Calculated properties

[DFT-PBEsol] In3GaN4 in No. 115 (remark: without LO-TO splitting): highest-frequency Γ mode without LO–TO splitting = 603 cm⁻¹
[PET-OMat-S (machine-learned potential)] GaBP2 in No. 156 (remark: without LO-TO splitting): highest-frequency Γ mode without LO–TO splitting = 685 cm⁻¹
[DFT-r2SCAN] Bi2ZnPdO6 in No. 14 (remark: without LO-TO splitting): highest-frequency Γ mode without LO–TO splitting = 580 cm⁻¹
[DFT-r2SCAN] B2 ZrOs (remark: without LO-TO splitting): highest-frequency Γ mode without LO–TO splitting = 184 cm⁻¹
[PBE+D3(BJ)] antifluorite dilithium selenide (remark: without LO-TO splitting): highest-frequency Γ mode without LO–TO splitting = 386 cm⁻¹
[r²SCAN+rVV10] RbBr2 in No. 139 (remark: without LO-TO splitting): highest-frequency Γ mode without LO–TO splitting = 223 cm⁻¹
[DFT-r2SCAN] RbPt2S3 in No. 166 (remark: without LO-TO splitting): highest-frequency Γ mode without LO–TO splitting = 352 cm⁻¹
[DFT-r2SCAN] Rh2CuAl in No. 25 (remark: without LO-TO splitting): highest-frequency Γ mode without LO–TO splitting = 328 cm⁻¹
[r²SCAN+rVV10] gallium(I) chloride (GaCl) in No. 63 (remark: without LO-TO splitting): highest-frequency Γ mode without LO–TO splitting = 163 cm⁻¹
[DFT-PBEsol] Nowotny–Juza lithium zinc phosphide, P = 3 GPa (remark: without LO-TO splitting): highest-frequency Γ mode without LO–TO splitting = 402 cm⁻¹; vs lab value: LiZnP (F-43m) at ambient pressure: highest zone-centre phonon = 363 cm⁻¹ (Raman scattering)
[SevenNet-l3i5 (machine-learned potential)] Zr2TaC2N in No. 164 (remark: without LO-TO splitting): highest-frequency Γ mode without LO–TO splitting = 581 cm⁻¹
[SevenNet-l3i5 (machine-learned potential)] rock-salt ScN in Fm-3m, +2% biaxial strain in the (001) plane, other dimensions held (remark: without LO-TO splitting): highest-frequency Γ mode without LO–TO splitting = 308 cm⁻¹; vs lab value: ScN (Fm-3m): highest zone-centre phonon = 340.7 cm⁻¹ (film, spectroscopic ellipsometry)